DFT results

Compound	Symmetry	System	measured	Method	Remark	Result
SiC	No. 156	at 5 gigapascals	SiC (2H, P63mc) at ambient pressure: band gap = 3.3 eV (298 K, indirect, approximate)	DFT-HSE06	-	calculated electronic band gap 2.7 eV
ZrAl4C4	No. 164	-	-	DFT-PBEsol	-	αK_T (PBEsol, 300 K) 3.23 MPa/K
BaSrZr2O6	Fm-3m	-0.8% biaxial strain in the (001) plane	-	DFT (LDA)	-	calculated electronic band gap 3.2 eV
YAlN2	No. 156	(0001)-plane biaxial strain: +3%	-	DFT-r2SCAN	doubtful	hole effective mass (harmonic mean over directions) 1.876 m0
SiGe7	No. 156	neutral Si-on-Ge antisite defect (site 3 of 7), 72-atom supercell, Si-rich conditions	-	DFT-PBEsol	-	formation energy E_f 0.0 eV
NiCoSi2	No. 123	lattice fixed to that of RuCoSi2	-	DFT-PBEsol	-	average nearest-neighbor distance ⟨d_NN⟩ 2.450 Å; Ni-site bond length averaged over the 14 nearest neighbours 2.629 Å
NiO	R-3m	-	-	r2SCAN+U	-	magnetic polarization J 0.00 T; energy gain of the FM state over the most stable alternative spin configuration -105 meV per magnetic atom
MoO2Cl2	No. 9	-	-	r2SCAN+D4	-	ε(0) 6
Na15Pb4	No. 220	-	-	DFT-r2SCAN	the magnetic order is undecided	total magnetic moment per atom 0.0 μB/atom
NiTcO3	No. 148	-	-	r2SCAN+U	-	E_form -1.5 eV per atom
Sc2Au	No. 62	-	-	DFT-PBEsol	-	total magnetic moment per atom 0.0 μB/atom
TiCl3	No. 71	-	TiCl3 (hexagonal): density = 2.64 g/cm³ (298 K); TiCl3 (phase not stated): cohesive energy = 3.93 eV per atom (heats of formation)	r2SCAN+rVV10	-	crystallographic density D_x 2.83 g cm⁻³; E_compound − E_competing phases 58 meV per atom; cohesive energy E_c 4.14 eV per atom; density of states at the Fermi level 0.45 per eV per atom
V2MnBC2	No. 63	-	-	DFT-PBE	-	E_form -0.5 eV per atom
alpha-TeO2	P41212	-	cohesive energy = 3.57 eV per atom (heats of formation)	diffusion Monte Carlo on cohesion (with LDA's fixed nodes)	-	diffusion Monte Carlo cohesive energy 3.48 eV per atom
half-Heusler LiZnSb	-	-	-	DFT-r2SCAN	-	total magnetic moment per atom 0.0 μB/atom
K2Te	Fm-3m	-	-	PBEsol+D3(BJ)	-	calculated electronic band gap 2.3 eV
half-Heusler TiCoSb	No. 216	(001)-plane biaxial strain: +1.2%	-	DFT-PBEsol	-	mean atomic volume 17 Å3/atom
K3YCr2O6	C2/m	-	-	r2SCAN+U	-	mean atomic volume 13 Å3/atom
1T-HfTe2	P-3m1	-	-	r2SCAN with spin-orbit coupling	-	band gap calculated with r2SCAN including spin-orbit coupling 0.00 eV; topologically nontrivial band gap (r2SCAN) 0.00 eV
Cu3Se2S6	No. 148	-	-	a learned potential, on a structure that the potential relaxed and DFT didn't	-	volume after relaxation with a machine-learning interatomic potential instead of DFT 17.81 Å3/atom; formation energy from a machine-learning potential on its own relaxed structure without DFT relaxation -0.018 eV per atom; energy relative to competing phases from a machine-learning potential, on a geometry optimized with the potential but not with DFT 122 meV per atom
Mn2WMoO6	No. 1	-	-	r2SCAN+U	-	total magnetic moment per atom 0.0 μB/atom
Mg2Ni	No. 140	-	Mg2Ni (P6222): volume = 17.17 Å³/atom (diffraction)	DFT-r2SCAN	-	mean atomic volume 17 Å3/atom
CaZrF6	C2/m	-	CaZrF6 (Fm-3m): highest zone-centre phonon = 637 cm⁻¹ (powder, 295 K, micro-Raman)	a learned potential, harmonic, on a structure that the potential relaxed and DFT didn't	-	frequency of the softest zone-centre optic mode with a machine-learning interatomic potential (negative when imaginary) 70 cm-1; ω_max(Γ) (MLIP, no LO-TO splitting) 606 cm-1; lowest cell-doubling zone-boundary phonon frequency (MLIP, imaginary modes shown as negative) -36 cm-1; largest imaginary phonon frequency from a machine-learning potential (given as negative, 0 if none) -36 cm-1; phonon ω_max (MLIP) 674 cm-1
Rb2PdF6	No. 225	-	-	DFT-r2SCAN	-	crystallographic density D_x 4.18 g cm⁻³; cohesive energy E_c 3.55 eV per atom